Eu₂TeF₂ (space group No. 139) was studied in a learned potential, on slabs that it relaxed and DFT didn't, where its average surface energy of the equilibrium crystal shape from slabs relaxed with a machine-learned potential rather than DFT equals 0.59 J/m^2, its percentage area of the dominant form in the equilibrium habit, from slabs optimised with a machine-learned interatomic potential and not DFT equals 69 %, its equilibrium morphology flatness from MLFF-optimised slabs without DFT re-optimisation equals 1.15, its equilibrium crystal shape (ECS) elongation from MLFF-relaxed slabs without DFT relaxation equals 1 and its sphericity of the equilibrium crystal shape from slabs relaxed with a machine-learning potential rather than DFT equals 0.91. MnPt₂(CN)₄ (space group No. 2) was studied in PBEsol, where its largest local moment equals 2.86 Bohr magnetons, its volume magnetization μ0M equals 0.00 T, its abs((N_↑ − N_↓)/(N_↑ + N_↓)) at EF equals 0.0 % and its magnetic energy difference ΔE = E_other − EFM (lowest-energy other order) equals -15 meV per magnetic atom. ScMg₄ (space group No. 87) was studied in PBEsol, where its minimum optical phonon frequency ω_min at the Γ point (imaginary modes negative) equals 153.0 cm⁻¹. Cs₂NaSbSe₄ (space group No. 121) was studied in r2SCAN+rVV10, where its computed band gap equals 2.00 eV. KInSe₂ (space group No. 122) was studied in a Pourbaix diagram (r2SCAN+rVV10, with tabulated energies of ions and oxides), where its maximum aqueous decomposition free energy ΔG_pbx between −0.7 and 0.7 V at pH 13 equals 1.09 eV per atom. Within r²SCAN, NaFe3N (space group P4mm) is found to have a density of 5.59 g/cm^3, a decomposition energy (negative if stable) of 409 meV per atom, a cohesive energy of the solid of 3.69 eV per atom and a N(EF) of 0.49 per eV per atom. Measurements on ZrO2 (P42/nmc) find a thermal conductivity of 2.5 W/(m K) (tetragonal, ceramic, 293 K, Y2O3-stabilised (Y-TZP)). Within PBEsol, ZrO2 (space group P42/nmc) is found to have a minimum optical phonon frequency ω_min at the Γ point (imaginary modes negative) of 117.5 cm⁻¹, a mean phonon thermal conductivity κph at a temperature of 300 K of 5.606 W/(m·K), a κL (⊥ c, 300 K) of 6.225 W/(m·K), a lattice thermal conductivity in the c direction at 300 K of 4.367 W/(m·K) and an average lattice thermal conductivity of the isotopically pure crystal at 300 K of 5.627 W/(m·K). alpha-cristobalite-like CO2 (space group P41212) was studied in HSE06@PBE, where its computed max. energy gap near EF equals 9.067 eV and its computed highest occupied to lowest unoccupied eigenvalue gap equals 9.067 eV. Within PBE, Sc2NiB6 (space group P4/mbm) is found to have a magnetic moment per atom of 0.00 Bohr magnetons per atom. Within MS2, Be2LaN2Cl (space group P-6m2) is found to have an atomic volume of 12.7 Å³ per atom. Within r²SCAN, B₃P₄N₃Se₂ (space group No. 143) is found to have a magnetic moment per atom of 0.00 Bohr magnetons per atom. Within HSE06, Gd₃GaO₆ (space group No. 36) is found to have a ΔHf of -3.19 eV per atom. KInS2 (space group R-3m) was studied in r2SCAN+rVV10, where its computed Eg^dir equals 2.748 eV. NaLu2OF5 (space group P1) was studied in r²SCAN, where its magnetic moment per atom equals 0.00 Bohr magnetons per atom. NiRuCu₂ (space group No. 139) was studied in MACE-MPA-0 (machine-learned potential), where its elastic modulus C44 equals 106.5 GPa, its polycrystalline Poisson's ratio ν (Hill average) equals 0.346, its isotropic aggregate VP equals 5.277 km s⁻¹, its transverse sound velocity vt of the polycrystalline aggregate equals 2.562 km s⁻¹ and its Debye temperature derived from elastic moduli equals 371.1 K. Within r²SCAN, Sc₂NH₃ (space group No. 164) is found to have a ΔHf of -1.09 eV per atom. Bi2HgSe4 (space group Cmc21) was studied in r2SCAN+rVV10, where its magnetic moment per atom equals 0.00 Bohr magnetons per atom. ThCr2Si2-type BaCo₂As₂ was studied in r²SCAN, where its density equals 6.80 g/cm^3, its cohesive energy of the solid equals 4.08 eV per atom and its N(EF) equals 0.552 per eV per atom. Within PBEsol, 3R-CaSi2 (space group R-3m) (+2.4% uniaxial strain along [1-100], other dimensions held) is found to have a DOS within ~0.2 eV of EF of 0.250 states/eV per atom, a mean Fermi speed of 4.168 10⁵ m/s, an orientationally averaged unscreened plasma frequency of 2.524 eV, an orientation-averaged ρλ product of 37.76 10⁻¹⁶ Ω m², a strain energy of 4.932 meV per atom and a σ (uniaxial, tension positive) of 3.006 GPa. When NaBr (Fm-3m) at ambient pressure is measured, the transverse speed of sound is 1.885 km/s (298 K). When NaBr (rock salt, Fm-3m) at ambient pressure is measured, the longitudinal speed of sound is 3.355 km/s (295 K, Hill average of single-crystal elastic constants, ultrasonic pulse) and the Debye temperature is 213.4 K (298 K, from elastic constants, Hill average of room-temperature elastic constants). rock-salt NaBr (pressure: 6 GPa) was studied in PET-OMAD-S (machine-learned potential), where its isotropic aggregate VP equals 4.427 km s⁻¹, its transverse sound velocity vt of the polycrystalline aggregate equals 2.244 km s⁻¹ and its Debye temperature derived from elastic moduli equals 268.3 K. When undoped BaZr0.5Sn0.5O3 (alloy, Pm-3m) is measured, the band gap is 4.2 eV (UV-vis diffuse reflectance at room temperature). The point defect V_O⁰ in Ba₂ZrSnO₆ (space group No. 225) (40-atom host supercell) was studied in B3LYP, where its computed max. energy gap near EF equals 3.801 eV and its computed highest occupied to lowest unoccupied eigenvalue gap equals 3.801 eV. Experiment gives NiAl (Pm-3m) a volume of 11.96 Å³/atom (diffraction). B2 NiAl (space group No. 221) was studied in PET-OMAD-S (machine-learned potential), where its atomic volume equals 11.7 Å³ per atom. Rb₂BiTaO₆ (space group No. 166) was studied in r²SCAN, where its atomic volume equals 14.0 Å³ per atom. Ta3NbC4 (space group P4/mmm) was studied in r²SCAN, where its minimum optical phonon frequency ω_min at the Γ point (imaginary modes negative) equals 118.0 cm⁻¹. antiperovskite La₃InN was studied in PBEsol, where its polycrystalline Poisson's ratio ν (Hill average) equals 0.240, its isotropic aggregate VP equals 4.356 km s⁻¹, its transverse sound velocity vt of the polycrystalline aggregate equals 2.548 km s⁻¹ and its Debye temperature derived from elastic moduli equals 284.1 K. NbReB (space group P-62m) was studied in r²SCAN, where its density equals 12.80 g/cm^3, its cohesive energy of the solid equals 7.29 eV per atom and its N(EF) equals 0.64 per eV per atom. Within WC, AuGa₂ (space group No. 225) (+2.4% strain applied along the [001] axis) is found to have a DOS within ~0.2 eV of EF of 0.309 states/eV per atom, a mean Fermi speed of 11.25 10⁵ m/s, a strain energy of 1.072 meV per atom and a σ (uniaxial, tension positive) of 0.780 GPa. BaCo4SnO7 (space group I-4) (double counting: following, kelvin: 600) was studied in PBEsol+DMFT at 600 K, paramagnetic, where its gap in the paramagnetic DMFT spectral function equals 2.1 eV, its largest dynamically screened local magnetic moment along a single axis in the paramagnetic phase (DMFT) equals 2.8 Bohr magnetons and its maximum root-mean-square z component of the instantaneous local moment in DMFT equals 2.85 Bohr magnetons. SrAg₂Sn₂ (space group No. 139) was studied in rev-vdW-DF2, where its ΔHf equals -0.30 eV per atom. Within PBE+rVV10L, TiSnS₄ (space group No. 12) is found to have a computed band gap of 0.00 eV. Dy3BiGe3S12 (space group R3c) (compare: mixture) was studied in LDA (remark: 4f levels left out), where its DFT-LDA atomic volume equals 20.46 Å³ per atom and its energy of formation ΔEf (DFT-LDA) equals -1.070 eV per atom. Within r²SCAN, SrAs₂S₄ (space group No. 1) is found to have a computed band gap of 2.03 eV.